| crystal | space group | case | functional | calculated lowest direct band-gap energy E_dir [eV] | measured |
|---|---|---|---|---|---|
| BiCl6Cs2Na | Fm-3m, No. 225 | - | HSE06@PBE | 4.841 | - |
| ordered Sc0.25Al0.75N | P3m1, No. 156 | - | HSE06 | 4.384 | - |
| MgO | - | - | GW (G₀W₀@PBE) | 7.182 | band gap = 7.6 eV |
| AlN | - | (10-10) facet, 10.8 Å thick | PBE | 2.858 | bulk AlN (2H, P63mc): band gap = 6.2 eV (300 K) |
| Al2GaN3 | I4/mmm, No. 139 | under uniaxial strain of +3% in the [100] direction, other dimensions fixed | HSE06@PBE | 4.162 | Al2GaN3 (alloy, P63mc): band gap = 4.87 eV (film, optical transmittance and reflectance) |
| w-AsB | - | - | LDA | 2.284 | AsB (zinc blende, F-43m): smallest direct gap = 4.12 eV (300 K, spectroscopic ellipsometry) |
| hexagonal Na3Sb | - | biaxially strained by +1% in the (0001) plane | rSCAN | 0.808 | unstrained Na3Sb (α, P63/mmc): band gap = 1.1 eV |
| Al2InP3 | P3m1, No. 156 | - | PBEsol | 1.845 | - |